First-principles data

1. sodium sulfide in P-62m: PBE average volume per atom 22 Å^3/atom; vs measured: Na2S (Fm-3m): volume 23.39 Å³/atom (diffraction)
2. KAgO2 in Cmcm: HSE06 calculated band-gap energy 2.8 eV
3. YRhSn in P-62m: r²SCAN magnetic moment per atom 0.0 μ_B/atom
4. lanthanum aluminate in P-6m2: PBEsol (remark: doubtful: the cell is unstable against strain in DFT) elastic modulus C11 185.9 GPa, elastic modulus C12 126.6 GPa, elastic modulus C13 41.53 GPa, elastic modulus C33 360.5 GPa, elastic modulus C44 -101.6 GPa
5. W2NbCN2 in P3m1: optB86b-vdW electronic density of states near the Fermi level (within about 0.2 eV) 0.330 states/eV per atom
6. ordered Sc0.25Al0.25Ga0.5N in R3m, +0.8% equibiaxial strain in (0001): PET-MAD-S 1.6 (machine-learned potential) average volume per atom 10 Å^3/atom
7. NbPSe (100) surface in Immm, slab thickness = 6.9 Å: r²SCAN WF 4.9 eV
8. KCd4SbP2 in R-3m: r2SCAN+rVV10 theoretical density 5.35 g/cm³, formation energy with respect to competing phases 4 meV atom⁻¹, cohesive energy of the solid 2.29 eV per atom
9. SrFe4Sb12 in Im-3: PBEsol+DMFT at 600 K with a fixed double counting minimum of the magnetic-ion character at the VBM and at the CBM (DMFT, 0 if gapless or if the gap is set by a wide band) 0.0 %
10. GaAs incorporating 20% GaP and 10^18.9 magnesium atoms per cm³, grown at 1000 °C with anion share 0.8 under a hydrogen pressure of 10^−2 bar and subsequently heat-treated at 500 °C: r2SCAN log10 p (cm^-3) 18.90, log₁₀(solubility/cm⁻³) 19.88, dopant supersaturation -0.469 eV
11. zinc oxalate in P2_1/c: r2SCAN+rVV10 theoretical density 3.62 g/cm³, formation energy with respect to competing phases 85 meV atom⁻¹, cohesive energy of the solid 5.44 eV per atom
12. Mg3B2C4N4 in C2/m: r2SCAN+rVV10 static k value 14
13. GdZr4C4N in P4/nmm: r²SCAN (remark: the magnetic order is undecided) largest atomic magnetic moment 6.88 Bohr magnetons, saturation magnetic polarisation Js 0.60 T, absolute DOS spin polarization at EF 4 %, energy of the lowest non-ferromagnetic order relative to the ferromagnetic state 0.0 meV per magnetic atom
14. NaCl-type potassium hydride: PBEsol average volume per atom 22 Å^3/atom; vs measured: volume 23.15 Å³/atom (diffraction)
15. ordered Mg0.75Zn0.25O in Pm-3m: PBE (remark: doubtful) orientationally averaged effective hole mass (harmonic average) 0.973 mₑ
16. LuGaC in Cmcm: r²SCAN magnetic moment per atom 0.0 μ_B/atom
17. scandium oxyiodide in Pmmn: vdW-DF-cx theoretical density 4.58 g/cm³
18. ordered Hf0.25Ti0.75C in Pm-3m: PET-OMAD-S (machine-learned potential) E_f -0.9 eV per atom
19. CaYAlO4 in I4mm: r²SCAN theoretical density 4.68 g/cm³, formation energy with respect to competing phases 16 meV atom⁻¹
20. cristobalite-type BAsO4 in I-4: HSE06 average volume per atom 12 Å^3/atom; vs measured: volume 11.26 Å³/atom (diffraction)
21. ordered Hf0.5Zr0.5OSe in R3m: r2SCAN with independent particles and HSE06's gap, at 589 nm Δn at 589 nm (for hν < direct Eg) 0.319, refractive index at 589 nm (for photon energies below the direct gap) 2.86
22. chalcopyrite copper aluminum disulfide (101) surface, against: water: HSE06, with the vacuum from r2SCAN+rVV10 surface ionisation energy calculated with HSE06 6.29 eV, surface EA (HSE06) 3.15 eV
23. GdRhF6 in R-3: r2SCAN+rVV10 theoretical density 5.53 g/cm³, formation energy with respect to competing phases 103 meV atom⁻¹, cohesive energy of the solid 4.98 eV per atom
24. Au4Ti5N4 in P-3m1: r²SCAN (remark: the magnetic order is undecided) largest atomic magnetic moment 0.18 Bohr magnetons, saturation magnetic polarisation Js 0.05 T, absolute DOS spin polarization at EF 1 %, energy of the lowest non-ferromagnetic order relative to the ferromagnetic state 0.0 meV per magnetic atom
25. YMnC in P4_2/nnm: r²SCAN magnetic moment per atom 0.0 μ_B/atom
26. HgZn2F6 in Pnnm: r²SCAN theoretical density 6.28 g/cm³, formation energy with respect to competing phases 43 meV atom⁻¹, cohesive energy of the solid 3.19 eV per atom
27. Tl3ReO5 in R-3: r²SCAN theoretical density 6.30 g/cm³, cohesive energy of the solid 4.34 eV per atom
28. TlTcO4 in I41/a: DD-r2SCANH with spin-orbit coupling energy by which the lowest direct gap exceeds the band gap with the DD-r2SCANH functional 0.09 eV
29. SrCa2MgSi2 in Pmc21: HSE06 calculated direct gap Eg^dir 0.61 eV
30. Tl2Pb3Se4 in P-3m1: r2SCAN+rVV10 average volume per atom 30 Å^3/atom
31. CuNiO2 in C2/m: r2SCAN+U theoretical density 6.77 g/cm³
32. LaCo2Al2 in I4/mmm: r²SCAN average volume per atom 17 Å^3/atom